Simulation summary

Within LDA, ScYO2H2 (P-4m2) is found to have a hole effective mass (harmonic mean over directions) of 1.690 m₀.

Within r2SCAN+U, IrNiBaO6 (P312) is found to have an average vibrational frequency of the barium atoms of 92 cm⁻¹, an average vibrational frequency of the nickel atoms of 349 cm⁻¹, an average vibrational frequency of the iridium atoms of 192 cm⁻¹ and an average vibrational frequency of the oxygen atoms of 452 cm⁻¹.

Lu2Ti2O7 (P21) was studied in r²SCAN, where its electronic contribution to the dielectric constant equals 5.05, its ionic contribution to the dielectric constant equals 23.5, its refractive index n equals 2.25, its birefringence equals 0.083, its reflectance R (hν < E_g) equals 0.148 and its electronic part of the polarisability (α_el) equals 17.1 Å³ per formula unit.

Within r²SCAN, hexagonal Ga2S3 ((11-20)-plane biaxial strain: -1%) is found to have an atomic volume of 21.7 Å3/atom. As measured, unstrained Ga2S3 (Cc) has a volume of 21.34 Å³/atom (294 K, diffraction).

A Re_{Mn} center in Al2Au3Mn (C2/m) (1 out of 6) was studied in PBEsol+DMFT (remark: not the ground state), where its maximum dynamically screened moment of a d shell in the paramagnetic state equals 3.760 μ_B and its maximum equal-time d-shell moment equals 3.865 μ_B.

The (310) face of Cu9SrSi4 (I4/mcm) was studied in r²SCAN, where its surface energy σ equals 1.54 J/m2.

Within r2SCAN+SOC, Nb4Ta (I4/m) is found to have a density of states N(E) averaged over approximately E_F ± 0.4 eV of 1.358 states/eV per atom.

Within BLYP, AgBC4N4 (P-43m) is found to have a G_H of 4.01 GPa, a VRH Young's modulus of 11.58 GPa, a C11 of 37.02 GPa, a C12 of 32.78 GPa and a C44 of 6.14 GPa.

Al2Mo (Cmmm) was studied in GGA-PBEsol, where its Debye temperature Θ_D from the average sound velocity equals 510.1 K.

Within r²SCAN, CdAg2Ca5 (I4/mcm) is found to have a B_0 of 30 GPa.

Within r2SCAN+rVV10, a tetragonal Sn(110)/AlB2-type YSi2(10-11) stack, lattice match 4 is found to have an ideal work of separation (W_sep) of 1.09 J/m2, a minimum interfacial distance of 2.64 Å and a Φ(Sn) − Φ(YSi2) of 0.407 eV.

Ni3PdGe4 (Pm) was studied in r²SCAN, where its lightness in the CIE L*a*b* color space equals 79, its CIELAB a* equals 0.00, its b* (CIELAB color) equals 5 and its C* value in CIELAB color space equals 5.

Within r²SCAN, NiLiN (Pmc21) is found to have a mass density of 3.46 g cm⁻³ and an atomisation energy per atom of 3.79 eV/atom.

C24H22Cl2N4O6 (P-1) was studied in r2SCAN with spin–orbit coupling, where its r2SCAN gap with SOC equals 1.64 eV.

Within r2SCAN and HSE06, Cu3B7O13Br (F-43c) is found to have a highest thickness-shear piezoelectric coupling K² of 0.9 %, a largest thin-film piezoelectric coefficient e_31,f of 0.62 C m⁻² and a maximum energy harvesting figure of merit of 1.2 GPa.

Within r²SCAN, Ba3PtAg2 (P2/m) is found to have a 5d-projected local density of states at the Fermi level per eV per barium atom of 0.79, a 5d-projected local density of states at the Fermi level per eV per platinum atom of 0.072 and a 4d-projected local density of states at the Fermi level per eV per silver atom of 0.023.

Within HSE, the (100) face of Ni3Ge (Pmmn) (slab thickness = 8.1 Å) is found to have a computed E_g of 0.00 eV.

Cu2BaAs2 (I4/mmm) was studied in r²SCAN, where its B_0 equals 63 GPa.

Within r²SCAN, Ti6PdSe2 (P-62m) is found to have a 3d-projected local density of states at the Fermi level per eV per titanium atom of 0.62, a 4d-projected local density of states at the Fermi level per eV per palladium atom of 0.16 and a 4p-projected local density of states at the Fermi level per eV per selenium atom of 0.042.

Fm-3m La(100) on P63/mmc Mg(10-10) was studied in r2SCAN+rVV10, where its ideal work of separation (W_sep) equals 1.45 J/m2, its minimum interfacial distance equals 3.27 Å and its Φ(La) − Φ(Mg) equals -0.772 eV.

Within r²SCAN, YRh2Zn4 (P42/mnm) is found to have a DOS(E_F) of 0.43 per eV per atom.

Within r²SCAN, Ca2SiO3Cl2 (I4/m) is found to have an E_f of -3.08 eV/atom.

Within GGA-PBEsol, hcp Ni is found to have a computed E_g of 0.00 eV. Experiment gives Ni (phase not stated) a band gap of 0 eV (a metal, no gap).

The (110) surface of alpha-Mg2P2O7 (P21/c) (ending in O over 3 O) was studied in r²SCAN, where its surface energy σ equals 0.67 J/m2.